First-principles data

We ran DFT-r2SCAN on a neutral vacancy on the Ni sublattice (V_Ni) (next to 4 Co, 2 Cu and 6 Ni) in Co5Ni3Cu2 (space group Pm, no. 6) (40-atom supercell) and found that its DOS within ~0.4 eV of E_F is 0.893 states/eV per atom, its electron spin polarization in an energy window around E_F is -69.90 % and its max. atomic spin moment m_s is 2.020 Bohr magnetons.

When BaSrO8 (space group P2/m) (1 + 1 superlattice) is calculated with DFT-PBEsol, the DOS within ~0.4 eV of E_F is 1.122 states/eV per atom.

We ran DFT-PBEsol on Hf4GaSn (space group P4/mcc, no. 124) ((1+1) SL) and found that its DOS within ~0.4 eV of E_F is 0.823 states/eV per atom.

We ran WC on a Ca dopant on a Mg site (Ca_Mg) in MgSc3Ni2 (space group P4/mmm, no. 123) (doped with 25% calcium) and found that its DOS within ~0.4 eV of E_F is 0.852 states/eV per atom.

When a neutral vacancy on the Au sublattice (V_Au) in Mg4Au2Ag3 (space group P-3m1, no. 164) (36-atom supercell) is calculated with r²SCAN+D3(BJ)-ATM+SOC, the DOS within ~0.4 eV of E_F is 0.276 states/eV per atom.

We ran DFT-PBEsol on ordered SnSi2.5Ge1.5C2 (space group Cm, no. 8) and found that its DOS within ~0.4 eV of E_F is 0.159 states/eV per atom, its Hill-averaged shear modulus G_H is 61.94 GPa, its Young's modulus (Voigt–Reuss–Hill average) is 158.5 GPa, its ν (Hill average) is 0.279 and its Vickers hardness (empirical model) is 9.352 GPa.

We ran rSCAN on Bi2Sn3Sb6 (space group R3m, no. 160) and found that its DOS within ~0.4 eV of E_F is 0.362 states/eV per atom.

When a neutral vacancy on the Al sublattice (V_Al) in Ba2CaPt7Al2 (space group R-3m, no. 166) (48-atom supercell) is calculated with DFT-PBEsol (remark: doubtful: it relaxed to a cell whose proportions differ from the given one's by over 8%), the DOS within ~0.4 eV of E_F is 0.406 states/eV per atom.

When D022 NbPd3 (space group I4/mmm) is calculated with vdW-DF, the DOS within ~0.4 eV of E_F is 0.533 states/eV per atom.

We ran r²SCAN+rVV10 on Ni (space group Fm-3m, no. 225) and found that its DOS within ~0.4 eV of E_F is 1.205 states/eV per atom, its electron spin polarization in an energy window around E_F is -74.05 % and its max. atomic spin moment m_s is 0.748 Bohr magnetons. Measurements on it find an ordered moment of 0.62 μB (for Ni, neutron scattering).

We ran TM on a Ga dopant on a Zn site (Ga_Zn) (site 2 of 4) in Mg3AuZn8 (space group R3m, no. 160) (doped with 12.5% gallium) and found that its DOS within ~0.4 eV of E_F is 0.249 states/eV per atom.

We ran LAK on CoSn4 (space group Ccce, no. 68) (remark: doubtful) and found that its DOS within ~0.4 eV of E_F is 0.421 states/eV per atom.